Within PBEsol, trigonal AsIn$_6$N$_5$ (space group P31m) is found to have a lowest optical phonon at the zone centre (negative if imaginary) of 69.89 cm⁻¹. Within r²SCAN, BaSrPdSi3 (space group Fmmm) is found to have a resistivity times mean free path along worst axis of 65.9 ×10⁻¹⁶ Ω m². Within HSE06, monoclinic O$_5$Sr$_2$W (space group C2/m) is found to have a computed least direct gap of 4.16 eV, a density of 6.72 g/cm³ and an energy above competing phases of -5 meV/atom. When O5Sr2W (Pna21) is measured, the band gap is 4.0 eV (powder, UV-vis diffuse reflectance). Within HSE06, tetragonal Cd$_2$FePt$_3$ (space group P4/mmm) is found to have an energy of formation of -0.50 eV/atom. Hole transport in tetragonal ordered MgTe$_{0.75}$Se$_{0.25}$ (space group P-4m2) was studied in HSE06 + spin-orbit coupling, where its highest power factor over relaxation time (300 K) equals 6.7 ×10¹⁰ W/(m K² s), its highest power factor over relaxation time (600 K) equals 21 ×10¹⁰ W/(m K² s) and its highest power factor over relaxation time (900 K) equals 38 ×10¹⁰ W/(m K² s). Ca2Pd4Sb3As (space group P-4m2) was studied in r²SCAN, where its states at the Fermi level equals 0.39 per eV per atom. Within AK13, tetragonal AgAl$_2$In$_3$Se$_8$ (space group P-4) is found to have a hole mass (harmonic mean over directions) of 1.239 m_e. Within r²SCAN, the (0001) facet of hexagonal Ba$_3$C$_3$CoN$_3$ (space group P6$_3$/m) (Ba3C3CoN3-terminated, with Ba3C3CoN3 beneath) is found to have a filled surface states above valence top of 0.39 eV, an empty surface states below conduction bottom of 0.14 eV and a tensile surface stress averaged over directions of 0.7 N/m.